Computed values

Crystal, Space group, Case, Theory, Remark, Result, expt.
HfZr5N5, C2/m, -, r²SCAN, -, ΔH_f -1.79 eV per atom, -
Ca2Ag2BiSb, Pmc21, -, PBEsol0, -, theoretical band gap 0.87 eV, -
trigonal Pt3TeSSe4, "P3m1, no. 156", "point defect Fe_Te, sublattice concentration 1/4", r2SCAN+rVV10, -, mean density of states in a window of roughly ±0.4 eV centred on E_F 0.239 states/eV per atom; spin polarization ratio near the Fermi energy 10.69 %; net magnetic moment of the simulation cell (spin only) 4.295 μ_B; max. atomic spin moment m_s 3.542 μ_B, -
zincblende GaSb, -, -, HSE06 + spin-orbit coupling, -, 600 K thermoelectric power (TEP) without doping -382 μV/K; 900 K thermoelectric power (TEP) without doping -276 μV/K, -
LiSrLaF6, P3, -, HSE, -, theoretical E_g^dir 9.67 eV; density 4.78 g/cm3; energy above the convex hull of competing phases 48 meV atom⁻¹, -
ZrAg2In, Fm-3m, "neutral Zr vacancy, 32-atom cell", GGA-PBEsol, -, mean density of states in a window of roughly ±0.4 eV centred on E_F 0.352 states/eV per atom, -
trigonal NaNpTiO6, "P-31c, no. 163", -, r2SCAN shifted to the HSE06 gap, -, static index of refraction (electronic only) 2.16; high-frequency relative permittivity 4.67; optical constant n at 589 nm 2.26; Δn(λ → ∞) 0.325; birefringence at a wavelength of 589 nm 0.376; Abbe number (ν_d) 15, -
orthorhombic MgCd3O4, "Pmmm, no. 47", point defect V_Mg, r2SCAN with HSE06 band edges, further charges may be stable, trap level E_t − E_v (+2/-2) 0.08 eV; trap depth E_c − E_t (+2/-2) 1.20 eV, -
trigonal SrRhSbO6, "P312, no. 149", -, r²SCAN, -, O quadrupolar coupling constant C_Q (absolute value) 4.61 MHz; highest O NQR frequency 1.23 MHz, -
tetragonal FePd9Al2, "P4/mmm, no. 123", -, r²SCAN, -, C11 224 GPa; C12 159 GPa; C13 166 GPa; C33 221 GPa; C44 89.5 GPa; C66 87.5 GPa, -
triclinic MnNbO3, "P-1, no. 2", -, r2SCAN+U, -, C24 -17.5 GPa; C25 -6.5 GPa; C26 3.4 GPa; C34 -12.0 GPa; C35 -14.5 GPa; C36 -2.0 GPa, -
orthorhombic Cu2SnTe3, "Imm2, no. 44", external pressure of 1 GPa, r²SCAN, -, a-axis lattice constant 4.335 Å; lattice parameter b 12.91 Å; c 6.043 Å; density 6.175 g/cm3; mean NN distance 2.593 Å; minimum first-shell coordination distance d_min of Cu 2.554 Å, "Cu2SnTe3 (Imm2): a = 4.274, b = 12.833 Å (powder XRD, on the paper's own axes); Cu2SnTe3 (cubic, F-43m) at ambient pressure: density = 6.28 g/cm³ (calculated from X-ray cell)"
rhombohedral Mg3VO4, "R-3m, no. 166", -, r²SCAN, -, elastic shear modulus 128 GPa; Young modulus 308 GPa, -
YAgSiS4, P21/m, -, r²SCAN, -, theoretical band gap 2.27 eV, YAgSiS4 (P21/c): band gap = 3.18 eV
hexagonal CaAu6Al4, "P-6m2, no. 187", -, r²SCAN, -, L* (CIELAB colour) 86; a* coordinate in CIELAB color space 0.00; CIELAB b* 6; colour coordinate C* (CIELAB) 6, -
monoclinic Ba2NpO5, "C2/c, no. 15", -, r2SCAN+U, -, energy above the ground-state hull 0.0 meV atom⁻¹; density 6.81 g/cm3, -
monoclinic Ca2HfVO6, "P21/c, no. 14", -, r2SCAN+U, -, pressure coefficient of the band gap dE_g/dP -8.8 meV/GPa; theoretical volumetric deformation potential of the energy gap 1.59 eV; theoretical volume deformation potential of the minimum direct band gap 0.60 eV; d(log moment)/d(log volume) 0.37; B 181 GPa, -
Ag2MgGeTe4, I-42m, at 300 K, r2SCAN+rVV10, -, third- to second-order force ratio F_3/F_2 in percent at classical thermal displacements 23; four-phonon scattering as a percentage of all scattering of heat-carrying phonons 29; percent of lattice heat conduction due to interband phonon tunneling 12, -
monoclinic Sr2CaYS4, "P2/m, no. 10", -, r²SCAN, -, hyperbolic window width 0.00 eV; average interband dielectric loss factor ε″ over the 800–2500 nm band 0.63, -
orthorhombic BaCa4Bi2O2, "Pmm2, no. 25", -, GGA-PBEsol, without LO-TO splitting, highest optical phonon frequency at Γ 421 cm⁻¹, -
cubic Ce3GaO, "Pm-3m, no. 221", -, HSE, -, magnetic moment per atom 0.64 μB/atom, -
monoclinic Ba6SeS5, "C2/m, no. 12", at T = 600 K, r2SCAN+rVV10, -, frequency at 50% cumulative lattice thermal conductivity for 100 nm grains 49 cm⁻¹; frequency at 90% cumulative lattice thermal conductivity for 100 nm grains 96 cm⁻¹, -
rhombohedral TlBi2ScO6, "R3, no. 146", -, r2SCAN + spin-orbit coupling, -, VB spin splitting 0.00 meV; energy separation of the spin-split conduction bands 82 meV; conduction-band spin-splitting constant α 0.50 eV Å, -
rhombohedral NiTi2(PO4)3, "R-3c, no. 167", -, r2SCAN+U, -, nearest-neighbour bond length d(P–O) 1.52 Å; nearest-neighbour bond length d(Ti–O) 1.91 Å; nearest-neighbour bond length d(Ni–O) 2.14 Å, -